First-principles data

r2SCAN gives MnFeCrSe$_{4}$ in P4$_{1}$22, tetragonal a saturation magnetization of 0.23 T and a P(E$_{F}$) of 100 %.
r²SCAN+rVV10 gives K$_{2}$PtAs$_{2}$ in Cmcm, orthorhombic (300 K) a cutoff frequency for 50% of the phonon heat transport of 21 cm-1 and a cutoff frequency for 90% of the phonon heat transport of 96 cm-1.
Experiment gives SrBe3O4 (P-62c) a volume of 10.21 Å³/atom (diffraction). r2SCAN gives SrBe3O4 in P-62c a volume per atom of 10 Å³/atom.
LDA gives Zr₂CuB₂ in Cmmm, No. 65 (remark: doubtful: it includes the strain energy of another functional's geometry) an E$_{form}$ of -0.6 eV atom⁻¹.
r²SCAN+rVV10 predicts that Ba$_{4}$RhCu$_{2}$Zn in P$\bar{6}$m2, hexagonal has a volume per atom of 36 Å³/atom.
r2SCAN gives Sr2CuGe2Si in Fmmm an unscreened Drude ħω_p of 1.78 eV, a lowest principal unscreened plasma frequency of 1.32 eV, a lowest plasmon energy of 13.06 eV, a solar energy absorption of an opaque layer of 58 %, a daylight transmission at 10 nm thickness of 26 % and a spectral width of the indefinite-permittivity range of 0.00 eV.
r2SCAN predicts that SrIr$_{2}$P$_{2}$ in P3$_{2}$21, trigonal (600 K) has a phonon thermal conductivity in the a direction inside one 100 nm grain of 1.8 W/(m K), a lattice thermal conductivity along the b axis within a single 100 nm grain of 1.8 W/(m K) and a phonon thermal conductivity in the c direction inside one 100 nm grain of 3.3 W/(m K).
r2SCAN gives La$_{8}$In$_{3}$ in C2/m, monoclinic a log-log slope of magnetic moment versus volume of 10.1 and a B of 34.0 GPa.
r2SCAN gives Y$_{3}$Mg$_{9}$Pd$_{2}$ in Immm, orthorhombic a spectral width of the indefinite-permittivity range of 0.00 eV and an average interband contribution to Im(ε) in the 800–2500 nm range of 42.
r2SCAN predicts that Ba$_{2}$CePaN$_{4}$ in P2/m, monoclinic has a saturation magnetization of 0.024 T and a P(E$_{F}$) of 40 %.
r2SCAN gives TiRuRhAl in F$\bar{4}$3m, cubic (600 K) a median free path of the heat carriers of 21 nm, a median v$_{g}$ of heat-carrying phonons of 3.2 km s⁻¹ and a median lifetime of the phonons responsible for heat conduction of 6.8 ps.
r2SCAN gives CaPbMgO$_{4}$ in Imma, orthorhombic an electron effective mass for density of states calculations of 0.37 m0, a conduction band effective density of states N$_{c}$ at 300 K of 5.7e+18 cm^-3, a gap to the next-higher conduction band of 1.69 eV, an effective hole mass of 2.9 m0, a DOS effective mass m*$_{DOS}$ (holes) of 2.8 m0 and a valence-band effective DOS at 300 K of 1.2e+20 cm^-3.
r2SCAN gives CeHPo in P$\bar{6}$m2, hexagonal a cohesive energy of the solid of 4.02 eV atom⁻¹, a ρ of 8.26 g cm⁻³ and a formation enthalpy with spin-orbit coupling of -1.127 eV atom⁻¹.
r²SCAN+rVV10 predicts that RbAcVS$_{4}$ in P2$_{1}$/m, monoclinic has an electron effective mass for density of states calculations of 9.1 m0, a conduction band effective density of states N$_{c}$ at 300 K of 6.9e+20 cm^-3, a CB1–CB2 separation within the CBM spin channel of 0.00 eV, an effective hole mass of 5.2 m0, a DOS effective mass m*$_{DOS}$ (holes) of 5.3 m0 and a valence-band effective DOS at 300 K of 3e+20 cm^-3.
When NaVO3 (Cc) is measured, the volume is 13.74 Å³/atom (diffraction). r²SCAN+rVV10 predicts that α-sodium metavanadate in C2/c, monoclinic has a volume per atom of 13 Å³/atom.
In the lab, Bi2TeSe2 (R-3m) shows a thermal conductivity of 1.45 W/(m K) (total, n-type) and a thermal conductivity of 1.45 W/(m K) (n-type). r²SCAN+rVV10 predicts that skippenite (Bi$_{2}$TeSe$_{2}$) (300 K) has a lattice contribution to the thermal conductivity parallel to a of 2.2 W/(m K), a b-direction phonon thermal conductivity k$_{ph}$ of 2.2 W/(m K) and a κ$_{ph}$ ∥ c of 0.78 W/(m K).
r2SCAN predicts that TiNi6Sn in P4/mmm has an E$_{form}$ of -0.3 eV atom⁻¹.
r²SCAN+SOC predicts that trigonal strontium digermanide (remark: The undoped crystal's own electrons and holes change the coefficient by 10 μV/K or more up to 10²⁰ per cm³ at 300 K, up to 10²⁰ at 600 K and up to 10²⁰ at 900 K, and the second set's often at heavier doping and lower temperature too. Those values, of which some even have their sign reversed, hang on the overlap, and on giving electrons and holes the same relaxation time. r2SCAN can close a real gap. HSE06 gives these bands no gap) has an intrinsic Seebeck coefficient at 300 K with DOS scattering of 17 uV/K, an intrinsic Seebeck coefficient at 600 K with DOS scattering of 35 uV/K and an intrinsic Seebeck coefficient at 900 K with DOS scattering of 35 uV/K.
r2SCAN predicts that Ca$_{2}$Au$_{6}$Zn$_{9}$ in P6/mmm, hexagonal has a zz component of the Ca electric-field-gradient tensor in its principal axis system of 3.63 ×10²¹ V/m², an asymmetry parameter of the electric field gradient at Ca of 0.00, a magnitude of C$_{Q}$(Ca) of 3.58 MHz and a highest-frequency Ca NQR line of 0.767 MHz.
r²SCAN shifted to the HSE06 gap gives CsBaRhO$_{3}$ in C2/m, monoclinic a RI (long-wavelength limit) of 2.17, an ion-clamped dielectric constant of 4.69, a n at 589 nm of 2.33, a long-wavelength Δn of 0.359, a birefringence at 589 nm of 0.470 and a direct optical absorption onset E$_{onset}$ at 1 μm⁻¹ of 2.68 eV.
r2SCAN predicts that Ag$_{5}$Ge$_{2}$O$_{6}$ in P$\bar{3}$1m, trigonal has an ε$_{2}$ at 0.5 eV excluding the intraband (Drude) term of 0.64, an ε$_{2}$ at 0.75 eV excluding the intraband (Drude) term of 6.0, an ε$_{2}$ at 1 eV excluding the intraband (Drude) term of 4.9, an ε$_{2}$ at 1.25 eV excluding the intraband (Drude) term of 4.6, an ε$_{2}$ at 1.5 eV excluding the intraband (Drude) term of 4.5 and an ε$_{2}$ at 2 eV excluding the intraband (Drude) term of 3.8.
r2SCAN gives a self-trapped hole in K5Na3Mo4O16 in P1 an energy gain upon self-trapping of 0.97 eV, an energy level above the valence band maximum of 3.53 eV and a distortion energy E$_{dist}$ of 2.56 eV.
r²SCAN+U gives PbMgNiF6 in P-31c a net magnetization of 0.0 μB/atom.
r2SCAN predicts that YCo$_{2}$RhSi$_{2}$ in Imma, orthorhombic has a zz component of the Y electric-field-gradient tensor in its principal axis system of 5.35 ×10²¹ V/m², an asymmetry parameter of the electric field gradient at Y of 0.07, a zz component of the Co electric-field-gradient tensor in its principal axis system of 2.30 ×10²¹ V/m², an asymmetry parameter of the electric field gradient at Co of 0.17, a magnitude of C$_{Q}$(Co) of 23.4 MHz and a highest-frequency Co NQR line of 4.99 MHz.
r2SCAN gives amorphous Si$_{0.51}$H$_{0.49}$ (mass density 1.882 g cm⁻³) (remark: a learned potential made the glass) a static relative permittivity of 9.733.
r2SCAN gives Ce$_{4}$CS$_{3}$ in P2/c, monoclinic a density of states at the Fermi energy of 0.59 per eV per atom.
HSE06 gives a (10$\bar{1}$10) slab of ScInS$_{2}$ in R$\bar{3}$m, rhombohedral (terminated by S over ScIn, from the bulk band edges) a surface EA of 3.8 eV.
GW (G0W0 from r²SCAN) gives LaAg(CO$_{3}$)$_{2}$ in C2/c, monoclinic a theoretical E$_{g}$ of 6.0 eV.
r2SCAN gives ZrZnSb$_{2}$ in Amm2, orthorhombic (remark: elastically unstable) a ρ of 7.39 g cm⁻³.
r2SCAN predicts that SrGaGe in P-6m2 has a lightness (L*) of 68, a CIELAB a* of -8, a CIELAB b* of -8 and a chroma C* of 12.
r2SCAN gives RbNa2LiH4 in Cmcm an energy above the convex hull of 20 meV per atom, a cohesive energy of the solid of 2.03 eV atom⁻¹ and a ρ of 1.90 g cm⁻³.
r²SCAN+U+rVV10 gives Fr$_{2}$NiI$_{5}$ in I4mm, tetragonal an E$_{form}$ of -0.9 eV atom⁻¹.